Computed values

- Cs2In3Cl5 [C2/m, #12]: r²SCAN+rVV10 shifted to the HSE06 gap n (E ∥ a, λ = 589 nm) 2.09, index of refraction for b-polarized light (589 nm) 2.38, n(589 nm, E ⊥ ab) 2.41
- C10H2CuF12O4 [P-1, #2], at 4 GPa: MACE-MPA-0+D3(BJ) (machine-learned potential) V/N 10 Å3/atom; vs lab value: C10H2CuF12O4 (P-1) at ambient pressure: volume = 12.02 Å³/atom (100 K, diffraction)
- SrPd4Ga6(30-31) slab [P-6m2, #187]: r2SCAN surface energy per unit area 1.0 J/m²
- wurtz-stannite MgCu2SiS4: r2SCAN lowest zone-center optical phonon frequency (negative if imaginary) 61.65 1/cm, average high-frequency dielectric constant 6.020, n_avg (long-wavelength limit, mean over directions) 2.454
- strontium chromate(VI) [I4_1/a, #88], substitutional N impurity at the O site (N_O), in the growth that favours it most: r²SCAN with HSE06 band edges (remark: further charges may be stable) formation energy E_f of the defect with charge +3 for a Fermi level at the top of the valence band -1.14 eV, formation energy E_f of the defect with charge +2 for a Fermi level at the top of the valence band 0.55 eV, formation energy E_f of the defect with charge +1 for a Fermi level at the top of the valence band 1.88 eV, formation energy E_f of the defect with charge 0 for a Fermi level at the top of the valence band 4.00 eV, formation energy E_f of the defect with charge -1 for a Fermi level at the top of the valence band 6.18 eV
- bismuth sesquioxide [Pnma, #62]: r²SCANh calculated energy band gap 3.0 eV; vs lab value: Bi2O3 (P21/c): band gap = 2.8 eV (approximate)
- RaTcH9 [P63/mmc]: r2SCAN Tc 4d PDOS per atom integrated over occupied states 6.1, band center ε_4d − E_VBM of occupied Tc states -1.65 eV, H 1s PDOS per atom integrated over occupied states 1.2, band center ε_1s − E_VBM of occupied H states -1.57 eV
- MgRhCuSn [F-43m]: PBEsol V/N 16 Å3/atom
- Na3InCl6 [P-31c, #163], electrons: r²SCAN+SOC Seebeck coefficient (1e+18 cm⁻³ doping, 900 K) -605 μV K⁻¹, Seebeck coefficient (1e+19 cm⁻³ doping, 900 K) -407 μV K⁻¹, Seebeck coefficient (1e+20 cm⁻³ doping, 900 K) -214 μV K⁻¹
- BaPtBi [P63/mmc]: r²SCAN+rVV10 ΔHf -0.9 eV per atom
- LaWB4 [P6/mmm, #191]: HSE06 thermal-conductivity-weighted median phonon mean free path at 300 K from HSE06 BTE calculations 65.8 nm, four-phonon scattering rate normalized to the total rate for heat-carrying phonons at 300 K (BTE at the HSE06 level) 12.5 %
- PbCdIn2Br6 [P4mm, #99]: r²SCAN+rVV10 effective mass of holes in the a–b plane 1.5 m_0, c-axis hole effective mass 0.54 m_0
- AlTi4Te8 [F-43m, #216]: r²SCAN+rVV10 Al 3p PDOS per atom integrated over occupied states 1.8, Ti 3d PDOS per atom integrated over occupied states 2.8, band center ε_3d − E_VBM of occupied Ti states -1.82 eV, Te 5s PDOS per atom integrated over occupied states 1.8, band center ε_5s − E_VBM of occupied Te states -11.15 eV, Te 5p PDOS per atom integrated over occupied states 4.5
- Ca4MgZn5 [P4/mmm, #123]: r2SCAN Zn 3d PDOS per atom integrated over occupied states 10, occupied Zn 3d band center relative to the Fermi level -7.25 eV
- C8H5BrCl3N3 [P2_1/m, #11]: r²SCAN+rVV10 b-axis hole effective mass 6.7 m_0, m*h (7° off [101]) 35 m_0
- CaF2-type PtGa2: PBEsol+SOC intrinsic resistivity at 300 K 12 micro-ohm cm; vs lab value: resistivity = 19.05 μΩ cm (single crystal, 293 K, four-probe)